DFT results

HSE06+D3 gives TiSi35C36 in P3m1 a net magnetic moment μ of 0.00 μB/atom. In the lab, VMnCoGa (alloy, Fm-3m) shows a saturation moment per atom of 0.0925 μB (5 K, magnetization). r2SCAN meta-GGA gives VMnCoGa in P-43m a net magnetic moment μ of 0.01 μB/atom. r2SCAN meta-GGA gives Mn3As2 in C2/m a net magnetic moment μ of 0.00 μB/atom. r2SCAN meta-GGA gives La2PdO5 in I4/m a net magnetic moment μ of 0.25 μB/atom. HSE06 hybrid DFT predicts that Co5Ni3Pt2 in Amm2 has a net magnetic moment μ of 1.32 μB/atom. In the lab, Fe0.75Co0.25 (alloy, Im-3m) shows a saturation moment per atom of 2.45 μB (magnetization). r2SCAN meta-GGA gives D03-ordered Fe3Co a net magnetic moment μ of 2.43 μB/atom. r²SCANh predicts that 2-MnP4 in P-1 has a net magnetic moment μ of 0.00 μB/atom. r2SCAN meta-GGA gives Rb2RuO4 in Pnma a net magnetic moment μ of 0.00 μB/atom. r²SCAN+U predicts that Na3Fe3TiO8 in P2/m has a net magnetic moment μ of 0.00 μB/atom. r2SCAN meta-GGA predicts that MgAlCrS4 in Imma has a net magnetic moment μ of 0.00 μB/atom. r²SCAN+U+rVV10 gives NiSbO(PO4) in P-1 a net magnetic moment μ of 0.00 μB/atom. r²SCAN+rVV10 predicts that K2AgU3S8 in Cm has a net magnetic moment μ of 0.36 μB/atom.